Computed values

Crystal	Symmetry	Case	Functional	Calculated band gap [eV]	measured
vanadium dioxide	Pbcn, No. 60	-	DFT (r2SCAN)	0.0	VO2 (phase not stated): optical gap 0.6 eV (semiconducting low-temperature phase, approximate, gradual absorption edge, optical absorption)
ruthenium carbide (RuC2)	Immm, No. 71	-	hybrid DFT (HSE06)	0.0	-
Pb4SeTe3	P4/mmm	-	hybrid DFT (HSE06)	0.8	-
cerium zirconate	Fd-3m, No. 227	-	hybrid DFT (HSE06)	3.3	-
BiNiO4	I41md	-	hybrid DFT (HSE06)	1.5	-
TiRhZn intermetallic	P-3m1, No. 164	-	DFT (r2SCAN)	0.0	-
MgTiAu4 intermetallic	P4/mmm, No. 123	(1 1 0) surface, 4.8 Å film	HSE12s	0.0	-
lead protactinium sulfide (Pb2Pa2S7)	Imm2, No. 44	-	hybrid DFT (HSE06)	1.4	-
YBSe3	P21/c	-	hybrid DFT (HSE06)	2.3	-
sodium lithium lead oxide (Na2Li2PbO4)	C2/m, No. 12	-	hybrid DFT (HSE06)	2.9	-
α-calcium silicon nitride	-	-	r²SCANh	4.8	optical gap 4.16 eV (orthorhombic, approximate value, diffuse reflection spectrum)
MgRh8 intermetallic	I4/mmm, No. 139	-	DFT (r2SCAN)	0.0	-
PbSiO4	P-421m	on the lattice of SnSiO4	DD-PBE0	3.0	-
Pt3HgIn2 intermetallic	P4/mmm, No. 123	-	DFT-PBEsol	0.0	-
cesium rhodium hydride (Cs3Rh2H9)	P6_3/mmc, No. 194	-	hybrid DFT (HSE06)	3.6	-
strontium niobium oxide (Sr3Nb2O8)	R-3m, No. 166	-	an optimally tuned hybrid with spin-orbit coupling	6.8	-
strontium calcium vanadium oxide (SrCa2V2O8)	R-3m, No. 166	-	hybrid DFT (HSE06)	5.1	-
tin tungsten molybdenum selenide (Sn2WMoSe8)	P3m1, No. 156	-	r²SCAN+SOC	0.0	-
Ga2NbPO8	P-4, No. 81	-	hybrid DFT (HSE06)	6.5	-
hafnium vanadium phosphide (HfVP)	Pnma, No. 62	-	DFT (r2SCAN)	0.0	-
barium indium nitride (Ba3InN3)	P6_3/m, No. 176	-	DFT (r2SCAN)	0.5	-
Pd8Cu2Ag intermetallic	C2/m, No. 12	-	DFT (r2SCAN)	0.0	-
alpha-lithium oxide	-	-	hybrid DFT (HSE06)	6.7	band gap 8.0 eV
(Bi0.875Ir0.125)2Te3	R-3m, No. 166	statistically disordered mixed crystal	hybrid DFT (HSE06)	0.9	-
LaPdSn2 intermetallic	Pnma, No. 62	-	DFT-PBEsol	0.0	-
calcium tin selenide (Ca2SnSe4)	Pbam, No. 55	-	hybrid DFT (HSE06)	0.8	-
LaYSc intermetallic	P4/nmm, No. 129	-	DFT (r2SCAN)	0.0	-
zirconium nickel platinum arsenide (Zr3Ni2Pt2As4)	Pm, No. 6	-	hybrid DFT (HSE06)	0.0	-
2H-VS2	P63/mmc	+3.6% shear strain between [1-100] and [0001]	rev-vdW-DF2	0.0	-
cesium magnesium palladium fluoride (Cs2MgPd3F12)	R-3m, No. 166	-	hybrid DFT (HSE06)	0.0	-
Zn6PdO8	Fm-3m	-	hybrid DFT (HSE06)	3.0	-
K2AmF6	Immm	-	hybrid DFT (HSE06)	3.6	-